Computed values

Q: What does r²SCAN give for Ca2LaS3 (Immm)?
A: The volume is 23.9 Å³/atom.

Q: What does vdW-DF3-opt2 give for strontium orthosilicate (I4/mmm)?
A: The volume is 12.0 Å³/atom.

Task: estimate the r²SCAN result for B37N35 (Cm).
Answer: volume 9.3 Å³/atom

Task: estimate the r²SCAN result for PtGeSe (P2_13).
Answer: volume 18.6 Å³/atom
As measured, PtGeSe (Pca21) has a volume of 18.24 Å³/atom (diffraction).

Q: What does r²SCAN+rVV10 give for copper(II) selenite (P2_1/c)?
A: The volume is 13.4 Å³/atom.
As measured, CuSeO3 (P-1) has a volume of 13.20 Å³/atom (diffraction).

Task: estimate the r²SCAN result for TiNb4Mo (F-43m).
Answer: volume 18.2 Å³/atom

Q: What does r²SCAN+U+rVV10 give for Mn(OH)Br (C2/m)?
A: The volume is 15.5 Å³/atom.

Q: What does r²SCAN+D3(BJ)-ATM give for Zr5Mo (C2/m) (+2.4% biaxial strain in the (001) plane)?
A: The volume is 22.1 Å³/atom.

Task: estimate the MACE-MPA-0 (machine-learned potential) result for HgAlSeBr (Cm) (remark: doubtful).
Answer: volume 34.8 Å³/atom

Task: estimate the r²SCAN result for Zr3NiAu2Zn3 (P-62m).
Answer: volume 17.3 Å³/atom

Task: estimate the GGA-PBEsol result for BaCuBiS3 (P21/m) (+0.75% uniaxial strain along [010]).
Answer: volume 24.5 Å³/atom

Q: What does GGA-PBEsol give for ScIn3S6 (P2_1/m)?
A: The volume is 20.4 Å³/atom.

Task: estimate the r²SCAN+rVV10 result for Ba8PtZn2 (C2/m).
Answer: volume 50.5 Å³/atom

Task: estimate the r²SCAN+rVV10 result for RbPbScCl6 (P-31c).
Answer: volume 32.0 Å³/atom

Q: What does r²SCAN+rVV10 give for CaLa2Te3 (Immm)?
A: The volume is 33.1 Å³/atom.

Q: What does r²SCAN give for NaZnSeH (R-3m) (+1.5% biaxial strain in the (11-20) plane)?
A: The volume is 18.7 Å³/atom.

Q: What does r²SCAN+U give for PbVO3 (I4/m)?
A: The volume is 14.3 Å³/atom.
Measurements on PbVO3 (P4mm) find a volume of 13.45 Å³/atom (90 K, diffraction).

Q: What does r²SCAN give for La2Fe3Sn5 (P2)?
A: The volume is 23.8 Å³/atom.

Q: What does r²SCAN give for LiBeAsO4 (I-4)?
A: The volume is 10.6 Å³/atom.

Q: What does GGA-PBEsol give for CsRb3Pd2H8 (P-4)?
A: The volume is 21.2 Å³/atom.

Task: estimate the r²SCAN result for Ba3Ho4O9 (R32).
Answer: volume 16.8 Å³/atom
Experiment gives Ba3Ho4O9 (R3) a volume of 16.86 Å³/atom (diffraction).

Task: estimate the r²SCAN+U result for manganese metasilicate (Pbcn).
Answer: volume 11.7 Å³/atom
Measurements on MnSiO3 (P-1) find a volume of 11.50 Å³/atom (diffraction).

Task: estimate the r²SCAN result for LiBS2O8 (Pc).
Answer: volume 12.7 Å³/atom

Q: What does r²SCAN give for Sc5VN6 (C2/m)?
A: The volume is 10.9 Å³/atom.